DFT results

Crystal	Symmetry	System	Theory	Remark	Result
trigonal BaCa2P2	#164	-	r2SCAN+rVV10	-	mean on-site interatomic force constant (IFC) for Ba 57 N/m; mean on-site interatomic force constant (IFC) for Ca 85 N/m; mean on-site interatomic force constant (IFC) for P 84 N/m
monoclinic La6FeAu2	#14	-	r²SCAN	-	La 5d PDOS at EF (states/eV/La atom) 1.06; La 4f PDOS at EF (states/eV/La atom) 0.11; Fe 3d PDOS at EF (states/eV/Fe atom) 0.62; Au 5d PDOS at EF (states/eV/Au atom) 0.051
tetragonal Ca2MgZnBi4	#119	neutral vacant calcium site, simulation box of 32 atoms	r2SCAN+rVV10	doubtful	density of states within about 0.4 eV of the Fermi energy 0.259 states/eV per atom
cubic MnFe7	#225	-	MEAM (force field)	-	lowest zone-centre optic mode frequency (negative when imaginary) 97.96 1/cm
h-boron nitride	#194	boron-carbon pair (B_N–C_N)	r²SCAN	B_N–C_N(+3) may not be converged	metastable E(2+/3+) - E_VBM 0.01 eV
double perovskite cesium sodium iron chloride	#225	-	rev-vdW-DF2	in its own antiferromagnetic order	net spin moment 0.00 μ_B/atom
monoclinic Sr2Sb3	#14	-	r2SCAN+rVV10	-	elastic constant C11 62.3 GPa; elastic constant C12 23.8 GPa; elastic constant C13 22.1 GPa; elastic constant C22 64.6 GPa; elastic constant C23 19.4 GPa; elastic constant C33 66.5 GPa
monoclinic FeV2O6	#15	-	r2SCAN+U	-	E above hull 15 meV per atom; density 3.43 g/cm^3
orthorhombic distrontium silicate	#62	-	an estimate of Ce³⁺'s light (PBEsol ΔSCF and a learned potential's force constants, scaled to measurement)	-	estimated Eem (Ce³⁺, 5d→4f) 2.33 eV
a-InGaZnO₄	-	fluorine atom occupying an oxygen site (F(O)), mean value for the sites sampled	HSE06	this method failed its lab check; a learned potential made the glass; only 2 of 6 sites gave a value	E(−/+) - E_VBM 3.25 eV; E_CBM - E(−/+) -0.55 eV
La10Ga3Sb3	P-62m	-	r²SCAN	-	Vzz at the Ga nucleus 2.93 ×10²¹ V/m²; gallium electric field gradient (EFG) asymmetry parameter 0.74; magnitude of e²qQ/h at the Ga site 12.1 MHz; position of the highest-frequency peak in the gallium NQR spectrum 6.59 MHz; Vzz at the Sb nucleus 7.59 ×10²¹ V/m²; antimony electric field gradient (EFG) asymmetry parameter 0.31
trigonal SrGeRuO6	#163	-	r2SCAN and HSE06	-	frequency of the most intense IR-active phonon 483 1/cm; IIR of the strongest band 3155 km/mol; total intensity of the IR-active modes 7861 km/mol; highest polar LO phonon frequency 720 1/cm